First-principles data

Crystal	Symmetry	System	measured	Method	Remark	Result
Na₃PaF₈(110) [I4/mmm] deposited on Si(110) [Fd3̄m]	-	-	-	r2SCAN+rVV10 with HSE06 band edges	-	valence band offset of Na₃PaF₈ with respect to Si -4.94 eV; conduction band offset of Na₃PaF₈ with respect to Si 0.251 eV
Cs2Cd3SnSe6	C2/c	-	-	r2SCAN+rVV10	-	net spin moment 0.00 μB/atom
Y-Sn compound YSn₃	Cmcm	at 2 GPa	YSn3 (Pm-3m) at ambient pressure: Debye temperature 210 K (calorimetric)	DFT (r2SCAN)	-	Debye temperature (elastic) 267.1 K
sodium tungsten phosphide Na₆WP₄	P6₃mc	-	-	DFT (r2SCAN)	-	bulk elastic modulus 32 GPa
Fe-Ir-Pt compound FeIr₂Pt	P2/m	-	-	DFT (r2SCAN)	-	plasma energy ħω_p 5.52 eV; rms Fermi velocity ⟨v_F²⟩^(1/2) 4.87 ×10⁵ m/s; product of resistivity and mean free path 8.75 ×10⁻¹⁶ Ω m²; ħω_p,min 4.09 eV; ωp,max 7.19 eV; ρλ product along the best axis 5.45 ×10⁻¹⁶ Ω m²
trigonal BaSi2	P-3m1	at 1 GPa	-	hybrid DFT (HSE06)	-	density of states N(E) averaged over approximately EF ± 0.2 eV 0.190 states/eV per atom; ⟨vF⟩ 6.823 10⁵ m/s
FeCuC₅N₆O	I4mm	+1.6% equibiaxial strain in (110)	-	PBEsol+DMFT	-	largest long-lived d-shell local moment in the paramagnetic state 0.756 μB; largest instantaneous d-electron local moment 1.524 μB
CsF·2H2O	Pmc21	-	-	r2SCAN+rVV10	-	dNN(O–H) 0.98 Å; dNN(H–F) 1.68 Å; dNN(Cs–O) 2.98 Å
Y-Mg-Fe compound Y₄Mg₃Fe₂	P2/m	-	-	DFT (r2SCAN)	-	V/N 24.8 Å³ per atom
CdPb₂SnTe₃S	Pm	-	-	DFT (r2SCAN)	-	crystal density 7.092 g/cm³; average nearest-neighbor distance 2.919 Å; a-axis lattice constant 7.726 Å; b-axis lattice constant 4.361 Å; lattice parameter c 7.906 Å; angle β between the conventional lattice vectors a and c 111.2 degrees
hafnium vanadium oxide HfVO₄	C2/m	-	-	r2SCAN+U	without LO-TO splitting	highest-frequency Γ mode without LO–TO splitting 900 cm-1
P3-type NaVS₂	-	-	volume 16.98 Å³/atom (diffraction)	DFT (r2SCAN)	-	V/N 18.2 Å³ per atom
zirconium vanadium chromium germanide Zr₄V₃CrGe₄	C2/m	-	-	PET-OMAD-S (machine-learned potential)	-	lowest zone-center optical phonon frequency (negative if imaginary) -103.2 cm-1
Mg-Pd-Al compound Mg₁₆PdAl₁₂	Cm	-	-	DFT (r2SCAN)	-	mean Mg Bader volume 7.9 Å^3; mean Pd Bader volume 37.4 Å^3; mean Al Bader volume 33.0 Å^3
barium platinum rhenium oxide Ba₄PtRe₂O₁₂	C2/m	-	-	DFT (r2SCAN)	-	Bader partial charge averaged over Ba sites 1.63 e; Bader partial charge averaged over Pt sites 0.92 e; Bader partial charge averaged over Re sites 3.04 e; Bader partial charge averaged over O sites -1.13 e
LuPd(110) [Pm3̄m]/SnSe₂(0001) [P3̄m1] junction	-	-	-	r2SCAN+rVV10	-	shortest interatomic distance across the interface 2.45 Å; interface dipole -1.93 eV